* Br6Fr2Pu (P-3m1): r2SCAN+rVV10 mean electron mass 22.00 m_e
* Cu2Rb2SeTe (Amm2): r2SCAN+D3(BJ) energy of formation -0.70 eV/atom
* BiPd3O6 (Cmmm): r²SCAN volume 12.4 Å³/atom
* rubidium tetrabromoaurate (P21/c): r2SCAN+rVV10 isochoric specific heat at 298 K 0.241 J/(g K)
* AgAl5NiRh (P3m1): SCAN density of states within about 0.2 eV of the Fermi level 0.231 states/eV per atom
* GaLa4RuTe2 (R-3m): r²SCAN net moment 0.00 μB/atom
* Ba4Co3O12Y (Cm): r2SCAN+U shifted to the HSE06 gap computed onset above band gap 0.09 eV, onset of direct absorption at 10 per μm 2.33 eV, direct absorption at 589 nm 4.8 per μm, efficiency of an ideal solar cell 0.5 μm thick by direct absorption 26.4 %
* SrZn2Ga3 (P6/mmm): r²SCAN nearest neighbours (Zn–Ga) 2.65 Å, nearest neighbours (Sr–Zn) 3.30 Å
* C2Hf3N2Ta (Cmmm): r²SCAN computed band gap 0.00 eV
* Ga7Sb(BF4)8 (I-42m), start: r²SCAN: GW (G₀W₀@r2SCAN) computed band gap 3.86 eV
* Au5CdSi (P4/mmm): r²SCAN root-mean-square Fermi velocity 10.96 10⁵ m/s, plasma frequency along a 7.18 eV, plasma frequency along b 7.18 eV, plasma frequency along c 7.31 eV
* Ca2Cu3O6Ta (C2/m), (010) face: r²SCAN surface energy 0.74 J/m2
* Ti4Mn4Al (R-3): r²SCAN density 5.50 g/cm³, cohesive energy 4.10 eV/atom, states at Fermi level 0.87 per eV per atom
* Cr4GaNi15 (P4/mmm): r²SCAN shear modulus 94.7 GPa, Young's modulus 245 GPa, Poisson ratio 0.29, density 8.75 g/cm³, hydrostatic bulk modulus 196 GPa, universal anisotropy index 1.4
* YCu4Ga (Cmmm), neutral Cu vacancy (6-fold site), 36-atom cell, from the pure elements: PBEsol defect formation energy 1.00 eV
* amorphous Ta52Ba19Ti17Zr12 oxide: r2SCAN+rVV10 (remark: a learned potential made the glass) density 6.50 g/cm³
* AgInPtZr (F-43m): r²SCAN wavelength (dip in reflectance) 560 nm, reflectance (dip in reflectance) 43 %
* CuAlSeS (Cc): r²SCAN mean electron mass 0.21 m_e
* BaFe2O14P4 (P-1): r2SCAN+U shifted to the HSE06 gap onset of direct absorption at 1 per μm 4.20 eV, computed onset above band gap 0.05 eV, onset of direct absorption at 10 per μm 4.30 eV, direct absorption at 589 nm 0.00 per μm, efficiency of an ideal solar cell 0.5 μm thick by direct absorption 0.0 %
* BeP4Si2Zn (I-4), O substituting for P (O_P): r2SCAN with HSE06 band edges transition level above valence band (+1/0) 1.39 eV, transition level below conduction band (+1/0) 0.58 eV, transition level above valence band (0/-1) 1.40 eV, transition level below conduction band (0/-1) 0.57 eV
* RbTa(AsO4)2 (C2/m): r2SCAN shifted to the HSE06 gap refractive index at 589 nm (along b) 1.73, refractive index at 589 nm (along a) 1.74, refractive index at 589 nm (perpendicular to the ab plane) 1.77
* C10H10Cl2HgN6O2 (P-1): rVV10 lowest optical phonon at the zone centre (negative if imaginary) 20.21 cm⁻¹
* RaBa3N2F2 (Cm): r²SCAN density 6.21 g/cm³, energy above competing phases 10 meV/atom, cohesive energy 4.27 eV/atom
* magnesium titanate (Cmcm), lattice parameters set to MgSiO3 values: SevenNet-0 (machine-learned potential) bulk modulus 285 GPa; vs measured: MgTiO3 (R-3): bulk modulus = 161 GPa (single crystal, high-pressure single-crystal X-ray diffraction)
* CsH5K2Rb2 (C2/m): r²SCAN elastic Debye temperature 210.6 K
* Cu2O4W (P-1), holes: r2SCAN + spin-orbit coupling (remark: The undoped crystal's own electrons and holes change the coefficient by 10 μV/K or more up to 10¹⁹ per cm³ at 900 K, and the second set's often at heavier doping and lower temperature too. Those values, of which some even have their sign reversed, hang on the gap, and on giving electrons and holes the same relaxation time. r2SCAN usually makes a gap too narrow. HSE06 gives these bands a gap of 2.29 eV; The holes are so heavy that they may hop rather than move in bands, which the calculation assumes) Seebeck coefficient at 900 K (doping 1e+18 per cm³) -4 μV/K, Seebeck coefficient at 900 K (doping 1e+19 per cm³) 574 μV/K, Seebeck coefficient at 900 K (doping 1e+20 per cm³) 403 μV/K, Seebeck coefficient at 900 K (doping 1e+21 per cm³) 204 μV/K
* Cu2ZnGeSe2S2 (Pmn21), Cr on Zn's site: r2SCAN with HSE06 band edges (remark: further charges may be stable) zero phonon line (electron capture at charge +1) 0.85 eV, relaxation energy (electron capture at charge +1) 0.11 eV, emission peak if radiative (electron capture at charge +1) 0.75 eV, emission width at 300 K (electron capture at charge +1) 0.18 eV
* Ga2S2Se (Cc): r²SCAN field gradient Vzz (Se) -34.5 ×10²¹ V/m², field gradient's asymmetry (Se) 0.41
* β-silicon nitride (P63/m), C substituting for Si paired with O substituting for N (C_Si–O_N): r²SCAN metastable transition level above valence band (-4/-5) 4.76 eV, metastable transition level above valence band (-5/-6) 4.50 eV
* Pb2V2O5(SeO3)2 (P-1): HSE06 energy of formation -1.56 eV/atom
* Zr4CuSi4 (C2/m): r²SCAN permittivity at 633 nm (ε1) 4.2, permittivity at 633 nm (ε2) 20
* AlPdZr (P63/mmc): r²SCAN unscreened plasma energy of free electrons 4.94 eV, least unscreened plasma energy over polarisations 3.00 eV, lowest plasmon 15.65 eV, plasmonic quality −ε1/ε2 at 633 nm 0.25, sunlight absorbed by an opaque piece 40 %, daylight through a 10 nm film 25 %